Computed values

compound & space group & system & functional & result & experimental value \\
\hline
K$_3$P & P6$_3$/mmc & +3.6% biaxial strain in (0001), no Poisson relaxation & HSE06 & calculated bandgap 0.69 eV & - \\
In$_2$AgSc$_3$ & P$\bar{3}$m1 & Au replacing Ag, sublattice concentration 1/6 & PBEsol & substitution energy E$_{sub}$ -0.89 eV & - \\
Rh$_6$Ni$_5$Mo & Cmmm & - & r²SCAN + spin-orbit coupling & spin magnetization μ₀M 0.49 T & - \\
PdTa & P4/mmm & - & optB88-vdW & V/N 16.3 Å³/atom & - \\
SnBeRbBr$_5$ & C2/c & - & r²SCAN+rVV10 & energy above hull (E$_{hull}$) 68 meV atom⁻¹; cohesive energy E$_c$ 3.15 eV atom⁻¹; D$_{calc}$ 3.83 g/cm3; ΔE$_f$ with SOC -1.199 eV atom⁻¹ & - \\
Ni$_2$Mg$_3$Ca & P6/mmm & - & r²SCAN & calculated bandgap 0.00 eV & - \\
YZn$_3$ & Pm$\bar{3}$m & - & PET-MAD-S 1.6 (machine-learned potential) & V/N 18.8 Å³/atom & YZn3 (Pnma): volume 18.62 Å³/atom (diffraction) \\
PuP5 & P21/m & - & r²SCAN & E(VB) − E(VB−1) in the spin channel of the valence-band maximum 0.16 eV & - \\
Sn$_2$CaSrTe$_4$ & P2/m & - & r²SCAN+rVV10 & stiffness matrix element C$_{11}$ 72.2 GPa; stiffness matrix element C$_{12}$ 19.5 GPa; stiffness matrix element C$_{13}$ 32.3 GPa; stiffness matrix element C$_{22}$ 72.0 GPa; stiffness matrix element C$_{23}$ 32.3 GPa; stiffness matrix element C$_{33}$ 65.7 GPa & - \\
TiSiC$_2$ & P$\bar{4}$m2 & - & HSE06 & calculated direct band gap 1.640 eV; hole effective mass m$_h$* harmonically averaged over directions 1.260 m_e & - \\
Sb2Ga3BP6 & Pmm2 & - & PBEsol & N(E) within ~0.4 eV of E$_F$ 0.148 states/eV per atom & - \\
Ni3Pd & I4/mmm & - & r²SCAN + spin-orbit coupling & magnetic anisotropy energy density 0.20 MJ/m³; MCA energy 0.020 meV per magnetic atom; anisotropy field 0.76 T; magnetic hardness parameter √(K/(μ₀M_s²)) 0.75; theoretical (BH)_max 90 kJ/m³; spin magnetization μ₀M 0.67 T & Ni0.75Pd0.25 (alloy, Fm-3m): saturation moment per atom 0.59 μB \\